Simulation summary

crystal; space group; system; method; remark; highest phonon wavenumber at q = 0 (without LO–TO splitting) [cm-1]; observed
scheelite-type LuVO4; I41/a; +4.5% shear strain between [100] and [001]; DFT (PBEsol); without LO-TO splitting; 828; unstrained LuVO4 (I41/a): highest zone-centre phonon = 830 cm⁻¹ (Raman)
ordered K0.5Na0.5NbO3; Pm, #6; -0.75% equibiaxial strain in (001); r2SCAN meta-GGA; without LO-TO splitting; 871; -
Cs2VI3F; Immm, #71; +1% [010] uniaxial strain; HSE06 hybrid DFT; without LO-TO splitting; 245; -
CrFe3; P63/mmc, #194; -; MACE-MPA-0 (machine-learned potential); without LO-TO splitting; 153; -
TiNbMo2O6; R3, #146; -; PET-OMat-S (machine-learned potential); "doubtful: it relaxed to a cell whose proportions differ from the given one's by over 8%; without LO-TO splitting"; 531; -
TaPt3; Pm-3m, #221; -; WC; without LO-TO splitting; 161; -
post-perovskite calcium tin oxide; -; -; r2SCAN meta-GGA; without LO-TO splitting; 694; -
SrPd; R-3m, #166; lattice fixed to that of SrCu; DFT (PBEsol); without LO-TO splitting; 274; -
Co8Al; I4/mmm, #139; -; r2SCAN meta-GGA; without LO-TO splitting; 334; -
Ag3AuTeSe; R3, #146; +0.8% equibiaxial strain in (0001); DFT (PBEsol); without LO-TO splitting; 197; -
CaMg3Se4; Cm, #8; at 2 GPa; r2SCAN meta-GGA; without LO-TO splitting; 325; -
SnPb5Se6; P-31m; -; GFN1-xTB (tight binding); without LO-TO splitting; 189; -
ordered In0.25Al0.75P; P-4m2, #115; at 1 GPa; r2SCAN meta-GGA; without LO-TO splitting; 467; -
ZrSn2S4Se2; P3m1; +3% uniaxial strain along [11-20]; rVV10; without LO-TO splitting; 314; -
ordered K0.5Li0.5MnSi2O6; C2/m, #12; -; r2SCAN+U; without LO-TO splitting; 1123; -
Nb2WCN2; Amm2, #38; -; PET-OMat-S (machine-learned potential); without LO-TO splitting; 635; -
NpCuNO; P4/nmm, #129; -; MACE-MPA-0 (machine-learned potential); without LO-TO splitting; 527; -
Sc2HfRh2; P-3m1, #164; -; DFT-LDA; without LO-TO splitting; 250; -
LaSc2ZnN; P4/mmm, #123; -; HSE06 hybrid DFT; without LO-TO splitting; 415; -
MgBi2O6; P-31m, #162; -; r2SCAN meta-GGA; without LO-TO splitting; 568; -
Al3NbO7; Pnma, #62; -; DFT (PBEsol); without LO-TO splitting; 1024; -
Sn3S3Se2Te; R3, #146; -; PET-OMAD-S+D3(BJ) (machine-learned potential); "doubtful: it relaxed to a cell whose proportions differ from the given one's by over 8%; without LO-TO splitting"; 286; -
LiHF2; R-3m; -; r2SCAN meta-GGA; without LO-TO splitting; 1519; -
La3NiAlS7; P63, #173; -; r2SCAN meta-GGA; without LO-TO splitting; 478; -